Calculated properties

## beta-silicon carbide, under uniaxial strain of +2% in the [110] direction, other dimensions fixed
PBE+D3 results
remark: doubtful
computed smallest valence-to-conduction band gap at the same k-point: 4.351 eV
experiment: unstrained SiC (cubic, F-43m): smallest direct gap = 6.0 eV (300 K)

## rock-salt NaCl (space group Fm-3m), +1.6% uniaxial strain along [110], other dimensions held
GW (G0W0@PBE) results
computed smallest valence-to-conduction band gap at the same k-point: 7.974 eV
experiment: unstrained NaCl (NaCl type, Fm-3m): band gap = 8.5 eV

## LiF (space group Fm-3m), at 6 GPa
PBE+D3 results
computed smallest valence-to-conduction band gap at the same k-point: 9.712 eV
experiment: LiF (rock-salt, Fm-3m) at ambient pressure: band gap = 14.0 eV (approximate)

## cooperite (platinum(II) sulfide), -2.25% [001] uniaxial strain
HSE06 results
computed smallest valence-to-conduction band gap at the same k-point: 1.951 eV
experiment: unstrained PtS (P42/mmc): band gap = 0.64 eV (thermal gap)

## Ga3InSb4 (space group P-4m2, no. 115)
HSE06 results
computed smallest valence-to-conduction band gap at the same k-point: 0.479 eV
experiment: Ga0.75In0.25Sb (alloy, F-43m): band gap = 0.5 eV (polycrystal, 300 K, electrical and optical)

## cubic boron nitride, (110)-plane biaxial strain: +1%
GW (G0W0@PBE) results
computed smallest valence-to-conduction band gap at the same k-point: 10.72 eV
experiment: BN (hexagonal (layered), P63/mmc): smallest direct gap = 6.42 eV (film, 300 K, photocurrent excitation spectroscopy)

## TiHf2SiO8 (space group I-4m2, no. 119)
PBE results
computed smallest valence-to-conduction band gap at the same k-point: 3.879 eV

## SnGeSi4 (space group I-4m2, no. 119), (001)-plane biaxial strain: +1.5%
HSE06 results
computed smallest valence-to-conduction band gap at the same k-point: 0.769 eV

## zinc-blende ZnSe (space group F-43m), +0.75% biaxial strain in the (001) plane
PBE0@PBE results
computed smallest valence-to-conduction band gap at the same k-point: 3.055 eV
experiment: unstrained ZnSe (F-43m): band gap = 2.58 eV (298 K)

## MgCdS2 (space group P-4m2), +3% biaxial strain in the (001) plane
PBEsol results
computed smallest valence-to-conduction band gap at the same k-point: 1.980 eV

## Zn4Cd4STe7 (space group Cm, no. 8)
PBE results
computed smallest valence-to-conduction band gap at the same k-point: 0.473 eV

## ZnCdSSe (space group P3m1, no. 156)
HSE06+D3(BJ) results
computed smallest valence-to-conduction band gap at the same k-point: 1.716 eV
experiment: Cd0.5Zn0.5S0.5Se0.5 (wurtzite, P63mc): band gap = 2.43 eV (film, 300 K, optical transmission)

## vacancy-ordered double perovskite cesium hexachlorostannate, pressurized to 6 GPa
LDA results
computed smallest valence-to-conduction band gap at the same k-point: 1.867 eV
experiment: Cs2SnCl6 (vacancy-ordered double perovskite, Fm-3m) at ambient pressure: band gap = 3.9 eV

## Hf3ZrO8 (space group C222, no. 21)
HSE06 results
computed smallest valence-to-conduction band gap at the same k-point: 5.899 eV

## Al3InP4 (space group P-4m2, no. 115)
PBE results
computed smallest valence-to-conduction band gap at the same k-point: 1.588 eV

## NaKSe (space group Pnma, no. 62)
WC results
computed smallest valence-to-conduction band gap at the same k-point: 2.075 eV